formula & space group & case & observed & functional & result \\
\hline
Rb₄ICl₃ & Pm-3m & - & - & PBE+D3 & formation enthalpy -2.04 eV atom⁻¹ \\
CsCl-type RuGa & - & +2% equibiaxial strain in (110) & - & r²SCAN & lowest zone-centre optic mode frequency (negative when imaginary) 185.3 cm-1; electron-phonon interaction constant lambda 0.646; electron mean free path at room temperature 4.708 nm \\
LaAuGa & P6₃/mmc & - & - & r²SCAN & mass density 9.437 g/cm³; mean nearest-neighbour (NN) spacing 2.869 Å; a-axis lattice constant 4.603 Å; lattice parameter c 7.779 Å; avg. NN distance at the Ga site (3 neighbors) 2.657 Å \\
RbLuS₂ & R-3m & - & volume = 26.25 Å³/atom (293 K, diffraction) & r²SCAN & volume 26.3 Å³/atom \\
RhCuAl₂ & Fm-3m & - & - & GGA-PBEsol & a-axis lattice constant 5.939 Å; mass density 6.990 g/cm³; mean nearest-neighbour (NN) spacing 2.572 Å \\
rutile SnO₂ & - & -0.5% equibiaxial strain in (001) & - & GGA-PBEsol & out-of-plane strain normal to (001) 0.368 % \\
matlockite-type SrFBr (100) surface & P4/nmm & 6.3 Å slab & - & PET-MAD-S 1.6 (machine-learned potential) & surface energy per unit area 0.60 J/m2 \\
CsSb & P2₁/c & - & CsSb (P212121): density = 4.58 g/cm³ (X-ray) & r2SCAN+rVV10 & mass density 4.60 g/cm³; E_hull (compound itself excluded from the hull) -37 meV per atom; energy of cohesion 2.41 eV atom⁻¹ \\